DFT results

With LDA, we obtain for Pd₃InSnBi (#146) (on the lattice of Au3InSnBi) a DOS near EF (about ±0.2 eV) of 0.426 states/eV per atom. Calculations on the (001) surface of TiCoP (Pnma) (13.5 Å film) with r2SCAN+rVV10 yield a DOS near EF (about ±0.2 eV) of 0.637 states/eV per atom. Calculations on Nb₅WCo₄ (#123) with PBEsol yield a DOS near EF (about ±0.2 eV) of 1.114 states/eV per atom. Calculations on Zr₂CoIr₃In₂ (#21) (+1% biaxial strain in the (010) plane) with HSEsol yield a DOS near EF (about ±0.2 eV) of 0.199 states/eV per atom, an energy relative to the unstrained structure of 3.047 meV per atom and an avg. in-plane stress (+ = tension) of 3.002 GPa. Calculations on HfMo5 (Cmmm) with PBEsol yield a DOS near EF (about ±0.2 eV) of 0.466 states/eV per atom, a Hill shear modulus of 107.6 GPa, a Young's modulus E in the Hill approximation of 281.3 GPa, a ν (Hill average) of 0.307, a polycrystalline P-wave velocity of 5.826 km/s and an aggregate shear-wave velocity VS of 3.072 km/s. Calculations on Mo₃Cr₂ (#123) (-1.2% uniaxial strain along [001]) with r2SCAN yield a DOS near EF (about ±0.2 eV) of 0.554 states/eV per atom, an energy relative to the unstrained structure of 2.498 meV per atom and a uniaxial stress (tension positive) of -5.071 GPa. Calculations on Y5Ir4Ni (P4/mmm) with r2SCAN+rVV10 yield a DOS near EF (about ±0.2 eV) of 0.494 states/eV per atom. With mTASK, we obtain for the (112̄0) facet of LaScSe₂ (#166) (11.9 Å film) a DOS near EF (about ±0.2 eV) of 0.400 states/eV per atom. With HSE06, we obtain for SrCo₂Pb₂ (#139) a DOS near EF (about ±0.2 eV) of 0.244 states/eV per atom, a Hill shear modulus of 36.11 GPa, a Young's modulus E in the Hill approximation of 91.89 GPa, a C11 of 125.9 GPa, a C12 of 28.62 GPa and a C13 of 47.79 GPa. With PBEsol, we obtain for Ir₂GeSb (#26) a DOS near EF (about ±0.2 eV) of 0.166 states/eV per atom, a Hill shear modulus of 76.92 GPa, a Young's modulus E in the Hill approximation of 201.6 GPa, a ν (Hill average) of 0.311, a polycrystalline P-wave velocity of 4.473 km/s and an aggregate shear-wave velocity VS of 2.344 km/s. Calculations on the (100) facet of CrRh (#65) (11.4 Å film) with LDA yield a DOS near EF (about ±0.2 eV) of 1.419 states/eV per atom. Calculations on MnFeB₂ (#44) with OFR2 yield a DOS near EF (about ±0.2 eV) of 0.654 states/eV per atom and an avg. Fermi velocity vF of 2.526 10⁵ m/s. Calculations on W2Ru2CN (Imm2) (on the lattice of Ti2Ru2CN) with PBEsol yield a DOS near EF (about ±0.2 eV) of 0.614 states/eV per atom, an unscreened plasma energy averaged over polarisation directions of 3.671 eV and a ⟨ρλ⟩ (orientational average) of 13.73 10⁻¹⁶ Ω m². Calculations on W₂GaC (#166) (on the lattice of Nb2GaC) with HSE06 yield a DOS near EF (about ±0.2 eV) of 0.744 states/eV per atom, an avg. Fermi velocity vF of 4.482 10⁵ m/s, a C11 of 183.8 GPa, a C12 of 116.0 GPa, a C13 of 111.0 GPa and a C33 of 234.1 GPa. With HSE06, we obtain for Ta₂Se₃ (#11) (+3% biaxial strain in the (001) plane) a DOS near EF (about ±0.2 eV) of 0.260 states/eV per atom, an energy relative to the unstrained structure of 11.54 meV per atom and an avg. in-plane stress (+ = tension) of 3.192 GPa. In experiments on unstrained MnPd2In (Fm-3m), the ordered moment is 4.3 μB (powder, for Mn, neutron diffraction). With SCAN+rVV10, we obtain for Heusler MnPd₂In (+3% biaxial strain in the (001) plane, other dimensions held) a DOS near EF (about ±0.2 eV) of 0.420 states/eV per atom, an avg. Fermi velocity vF of 8.389 10⁵ m/s, a degree of spin polarisation around EF of -16.29 % and a maximum spin magnetic moment on a single atom of 4.208 Bohr magnetons. Calculations on Ti₂Ru₃IrAl₂ (#119) with r2SCAN+SOC yield a DOS near EF (about ±0.2 eV) of 0.480 states/eV per atom. Calculations on HgGaSSe (#160) with r2SCAN+D3(BJ) yield a DOS near EF (about ±0.2 eV) of 0.555 states/eV per atom. With r2SCAN, we obtain for Nb₄Li₃ (#191) a DOS near EF (about ±0.2 eV) of 1.001 states/eV per atom. With PBEsol, we obtain for Ta₅W₄Al (#123) a DOS near EF (about ±0.2 eV) of 0.506 states/eV per atom, a Hill shear modulus of 89.47 GPa, a Young's modulus E in the Hill approximation of 238.5 GPa, a C11 of 362.6 GPa, a C12 of 195.5 GPa and a C13 of 164.3 GPa. With PBEsol, we obtain for the (110) facet of NbCo₂Cu (#225) (6.1 Å film) a DOS near EF (about ±0.2 eV) of 0.933 states/eV per atom. Calculations on a (001)-cut slab of TaMo (about 11 Å thick ({110} on the underlying cubic axes)) with PBEsol yield a DOS near EF (about ±0.2 eV) of 0.759 states/eV per atom. Calculations on Pt₃Ag₂Cu (#164) with HSE06 yield a DOS near EF (about ±0.2 eV) of 0.301 states/eV per atom. Calculations on CaNi2P4 (I4/mmm) with r2SCAN yield a DOS near EF (about ±0.2 eV) of 0.263 states/eV per atom. With r2SCAN, we obtain for Nb2PtCo3 (R-3m) a DOS near EF (about ±0.2 eV) of 1.373 states/eV per atom. As measured, CrPt3 (Pm-3m) has an ordered moment of 2.88 μB (for Cr, polarized neutron diffraction). Calculations on L12 CrPt₃ (#221) with PBEsol yield a DOS near EF (about ±0.2 eV) of 1.185 states/eV per atom, an avg. Fermi velocity vF of 3.251 10⁵ m/s, a degree of spin polarisation around EF of 56.51 %, a maximum spin magnetic moment on a single atom of 2.648 Bohr magnetons, a MCA energy (positive for easy-axis anisotropy) of 0.000 meV per atom and a K_MCA (> 0 for an easy axis) of 0.000 MJ/m³. Calculations on ZrReSeTe₃ (#156) with HSE06 yield a DOS near EF (about ±0.2 eV) of 0.386 states/eV per atom. Calculations on Co₃Ag₃Cu (#8) with PBEsol yield a DOS near EF (about ±0.2 eV) of 0.968 states/eV per atom, a degree of spin polarisation around EF of -68.93 % and a maximum spin magnetic moment on a single atom of 1.811 Bohr magnetons. With HSE06, we obtain for MgLa₃Ru (#221) (+0.5% biaxial strain in the (001) plane) a DOS near EF (about ±0.2 eV) of 0.599 states/eV per atom. Calculations on ordered Sn₀.₅Ge₀.₅ (#44) with OFR2 yield a DOS near EF (about ±0.2 eV) of 0.027 states/eV per atom. Calculations on Nb₅Te (#65) with r2SCAN yield a DOS near EF (about ±0.2 eV) of 0.638 states/eV per atom. Calculations on Ba₂NbO₄ (#139) with optB86b-vdW yield a DOS near EF (about ±0.2 eV) of 0.430 states/eV per atom.